First-principles data

Ag4Te3S8 (space group R-3m) | DFT-r2SCAN | ρλ figure of merit along the worst transport axis 168 ×10⁻¹⁶ Ω m²
Tl3Sr2UTe6 (space group C2/m) | r2SCAN+rVV10 | convex hull distance ΔE$_{hull}$ 18 meV atom⁻¹ | crystal binding energy relative to isolated atoms 3.73 eV per atom | crystal density 6.79 g/cm^3 | ΔH$_f$ (incl. SOC) -1.037 eV per atom
YScSi$_2$O$_4$N$_2$ (space group Pbca, orthorhombic) | DFT-r2SCAN | crystal density 4.13 g/cm^3 | signed distance to the hull of all other phases (positive above) 27 meV atom⁻¹ | crystal binding energy relative to isolated atoms 6.69 eV per atom
tetragonal STO, H interstitial migration, 1+ charge state | RPA+ on HSE06's orbitals (remark: this method missed its lab check) | E$_m$ (3D) 0.42 eV
Na$_4$Pa$_3$NbN$_8$ (space group R$\bar{3}$m, rhombohedral) | DFT-r2SCAN | splitting of the top two valence bands 0.00 eV
ZrPd6Ag (space group P4/mmm) | DFT-r2SCAN | ρλ figure of merit along the worst transport axis 14.2 ×10⁻¹⁶ Ω m²
CaTi$_2$N$_3$ (space group Immm, orthorhombic) | DFT-r2SCAN | position of the reflectivity dip 530 nm | reflectance at the dip minimum 25 %
table salt, (001) surface plane, 8.4 Å thick film | HSE06@PBE | surface ionisation energy 7.74 eV [experimental value: NaCl (Fm-3m): surface ionisation energy = 9 eV]
CaGa$_2$P$_2$ (space group P6$_3$/mmc, hexagonal) | DFT-r2SCAN | magnitude of e²qQ/h at the Ga site 25.9 MHz | frequency of the uppermost Ga NQR line 12.9 MHz | principal EFG component V$_{zz}$ at the P site -3.28 ×10²¹ V/m² | asymmetry parameter η of the P EFG tensor 0.00
Co6Al19 (space group C2/m), pH: 7 | a Pourbaix diagram (r2SCAN, with tabulated energies of ions and oxides) | Pourbaix decomposition energy at pH 7 and 0 V 3.14 eV per atom | proportion of atoms other than O and H forming aqueous or gaseous species at 0 V and pH 7 24 %
SrCa$_2$MgBr$_8$ (space group P2/m, monoclinic) | r2SCAN+rVV10 | magnitude of e²qQ/h at the Ca site 0.467 MHz | frequency of the uppermost Ca NQR line 0.094 MHz | principal EFG component V$_{zz}$ at the Mg site 0.60 ×10²¹ V/m² | asymmetry parameter η of the Mg EFG tensor 0.10 | magnitude of e²qQ/h at the Mg site 2.87 MHz | frequency of the uppermost Mg NQR line 0.859 MHz
tetragonal yttrium dicarbide, [100]–[001] shear strain: +5.4% | r2SCAN+D3(BJ)+SOC | DOS within ~0.2 eV of E$_F$ 0.245 states/eV per atom | mean Fermi velocity ⟨v$_F$⟩ 9.467 10⁵ m/s | elastic strain energy 1.528 meV atom⁻¹ | stress in shear 0.651 GPa
Fr$_2$CsK$_3$Cl$_6$ (space group C2/m, monoclinic), at the lattice parameters of Fr$_2$CsK$_3$Br$_6$ | DFT-r2SCAN | total (electronic + ionic) dielectric constant 8.2
TiAuGa (space group P6$_3$/mmc, hexagonal) | DFT-r2SCAN | mean Bader atomic volume of titanium 11.2 Å^3 | mean Bader atomic volume of gold 23.4 Å^3 | mean Bader atomic volume of gallium 14.6 Å^3
tetragonal MgAg₂SiTe₄ (space group I4̄2m, no. 121), Te vacancy (VTe) | r2SCAN+rVV10 with HSE06 band edges (remark: further charges may be stable) | unpaired electron count at charge +2 0.00 | unpaired electron count at charge +1 1 | unpaired electron count at charge 0 0.00
Rb$_5$AuI$_4$ (space group I4/mmm, tetragonal) | r2SCAN+rVV10 | minimum Rb–Au interatomic distance 3.49 angstrom | minimum Rb–I interatomic distance 3.58 angstrom
Cu$_2$FeZr$_3$S$_8$ (space group R$\bar{3}$m, rhombohedral) | DFT-r2SCAN | convex hull distance ΔE$_{hull}$ 14 meV atom⁻¹ | crystal binding energy relative to isolated atoms 5.10 eV per atom | crystal density 4.28 g/cm^3
Zr$_3$Si$_2$/Si (001) Schottky contact, with B segregation | r2SCAN with HSE06 band edges (remark: this method failed its lab check) | barrier height Φ$_{Bn}$ 0.22 eV | barrier height Φ$_{Bp}$ 0.90 eV
LaFe$_2$Si (space group R$\bar{3}$m, rhombohedral), (11$\bar{2}$0) surface plane, 4.0 Å thick film | r2SCAN+rVV10 | E$_{vac}$ − E$_F$ 3.65 eV
La2Pt4AlSi3 (space group P-4m2) | DFT-r2SCAN (remark: metallic, and in good metals electrons carry most of the heat) | ratio of bulk to shear moduli (K/G) 2.98 | speed of sound (longitudinal) 4.52 km/s | v$_t$ 2.18 km/s | average sound velocity 2.45 km/s | Debye temperature θ$_D$ 275 K | minimum lattice thermal conductivity 0.70 W/m-K
Ca$_2$PdAl$_6$ (space group P$\bar{3}$m1, trigonal) | DFT-r2SCAN | average partial charge on calcium by Bader partitioning 1.31 e | average partial charge on palladium by Bader partitioning -2.59 e | average partial charge on aluminum by Bader partitioning -0.01 e
RbZnBe$_3$F$_9$ (space group P$\bar{6}$c2, hexagonal), electrons | r2SCAN with spin–orbit coupling | S (900 K, doping 1e+18 cm⁻³) -576 μV K⁻¹ | S (900 K, doping 1e+19 cm⁻³) -379 μV K⁻¹ | S (900 K, doping 1e+20 cm⁻³) -192 μV K⁻¹
Sr2Cu (space group Pnma) | r2SCAN+rVV10 | principal EFG component V$_{zz}$ at the Cu site 3.64 ×10²¹ V/m² | asymmetry parameter η of the Cu EFG tensor 0.83 | magnitude of e²qQ/h at the Cu site 19.3 MHz | frequency of the uppermost Cu NQR line 10.7 MHz
Ca2GeSiN4 (space group I-4), Si vacancy, in equilibrium with the phases into which the crystal would decompose | r2SCAN with HSE06 band edges | ΔE$_f$(q = +4) with the Fermi energy at the VBM 0.58 eV | ΔE$_f$(q = +3) with the Fermi energy at the VBM 1.32 eV | ΔE$_f$(q = +2) with the Fermi energy at the VBM 2.28 eV | ΔE$_f$(q = +1) with the Fermi energy at the VBM 4.23 eV | ΔE$_f$(q = -1) with the Fermi energy at the VBM 8.54 eV | ΔE$_f$(q = -2) with the Fermi energy at the VBM 11.46 eV
CrMn$_3$Ni$_2$ (space group Amm2, orthorhombic), +2.4% biaxial strain in (001), no Poisson relaxation | DFT-PBEsol | optical reflectance for 589 nm light 72.67 % | refractive index at 589 nm 3.696 | imaginary part of the refractive index at 589 nm 5.660 | refractive index at 193 nm 1.085 | imaginary part of the refractive index at 193 nm 2.150
CoNi$_3$Pt$_2$ (space group P3m1, trigonal) | MACE-MPA-0 (machine-learned potential) | bulk modulus K 218 GPa
P63mc MoN(10-10) on I4/mmm ZrAl3(001) | r2SCAN+rVV10 | work per unit area to separate the interface into two free surfaces 3.72 J m⁻² | minimum interfacial distance 1.96 angstrom
rubidium pentafluoroantimonate (space group Cmcm, orthorhombic) | DFT-PBEsol | electron effective mass 1.06 m0
Ca$_2$BiTaO$_6$ (space group Cmc2$_1$, orthorhombic), temp. 300 K | DFT-r2SCAN | third- to second-order force ratio F$_3$/F$_2$ in percent at classical thermal displacements 16 | four-phonon percentage of the total scattering rate of heat-carrying phonons 21 | percentage contribution of tunneling to thermal conductivity 38
Lu$_2$WO$_6$ (101) [P2/c] on a TcP$_3$ (100) [Pnma] substrate | r2SCAN+rVV10 with HSE06 band edges | valence band offset (film relative to the substrate) -3.73 eV | conduction band offset (film relative to the substrate) 0.06 eV
Ca$_3$YV$_4$O$_{12}$ (space group Pm, monoclinic) | r2SCAN+U | maximum spin moment within an atomic sphere 0.99 μB | average spin splitting within 1 eV below the valence band maximum 0.004 eV | mean spin splitting ⟨ΔE$_s$⟩ of the empty bands (lowest 1 eV) 0.004 eV
hexagonal Ge2Sb2Te5 (space group P-3m1) | r2SCAN+D4 | crystal density 6.02 g/cm^3 | signed distance to the hull of all other phases (positive above) 19 meV atom⁻¹ | electronic DOS g(E$_F$) 0.01 per eV per atom [experimental value: density = 6.441 g/cm³ (trigonal, X-ray density)]